First-principles data

CaMg₂Si₂ [I4/mmm]
functional: r2SCAN
unscreened plasma frequency: 3.34 eV
root-mean-square Fermi velocity: 5.71 ×10⁵ m/s
ρλ: 26.9 ×10⁻¹⁶ Ω m²
lowest plasma frequency ωp: 3.28 eV
maximum plasma frequency: 3.46 eV
figure of merit ρλ along the optimal transport axis: 24.6 ×10⁻¹⁶ Ω m²

monoclinic Cu₆Sn₅, vacancy-mediated copper self-diffusion, path: the easiest
functional: r2SCAN on a learned potential's paths
Em: 1.04 eV

chalcopyrite N₂SiZn
functional: WC
orientationally averaged effective hole mass (harmonic average): 1.146 m0

HfSe₃ [P2₁/m], sulfur substitutional on selenium, site 2e at 0.74 0.25 0.45, in the growth that favours it most
functional: r2SCAN+rVV10 with HSE06 band edges
formation energy with the Fermi level at midgap: 0.05 eV

Al₅As₃Se₃ [Pmm2]
functional: r2SCAN
F_vib including zero-point energy at 50 K: 42 meV/atom
F_vib including zero-point energy at 100 K: 38 meV/atom
F_vib including zero-point energy at 200 K: 23 meV/atom
F_vib including zero-point energy at 298 K: -3 meV/atom
F_vib including zero-point energy at 600 K: -122 meV/atom
F_vib including zero-point energy at 1000 K: -337 meV/atom

InS₂Tl [R-3m]
functional: HSE06
calculated minimum direct band gap: 1.87 eV
volumetric mass density: 6.56 g/cm^3
E_compound − E_competing phases: 26 meV/atom
experiment: InS2Tl (monoclinic layered, C2/c): smallest direct gap = 2.28 eV (300 K, optical measurements)

AsGeTe₃ [P2₁/m]
functional: r2SCAN+rVV10
avg. on-site spring constant k of Ge: 67 N/m
avg. on-site spring constant k of As: 72 N/m
avg. on-site spring constant k of Te: 71 N/m

Mg₂P₂Zn [P3m1]
functional: HSE06 with spin–orbit coupling
relaxation-time-normalized electrical conductivity of the undoped crystal parallel to the a axis at 900 K: 0.00044 ×10¹⁸ per Ω m s
relaxation-time-normalized electrical conductivity of the undoped crystal parallel to the c axis at 900 K: 0.00052 ×10¹⁸ per Ω m s

AgK₂Sb [Cmcm], holes
functional: HSE06 with spin–orbit coupling
maximum S²σ/τ at 300 K: 22 ×10¹⁰ W/(m K² s)
maximum S²σ/τ at 600 K: 35 ×10¹⁰ W/(m K² s)
maximum S²σ/τ at 900 K: 42 ×10¹⁰ W/(m K² s)

NdZn(111) (Pm-3m) grown on CdF₂(111) (Fm-3m), lattice match 2
functional: r2SCAN+rVV10
remark: this method failed a lab check: work of separation
work of separation (WoS): 3.02 J m⁻²

P₂PdRb₂ [Cmcm]
functional: r2SCAN+rVV10
valence-band separation Ev1 − Ev2: 0.40 eV

AgIn2AsSe2 [I-4m2]
functional: r2SCAN+rVV10
u_rms,∥c(Se, 298 K): 0.125 Å
√⟨u_⊥c²⟩ of Se at 298 K: 0.148 Å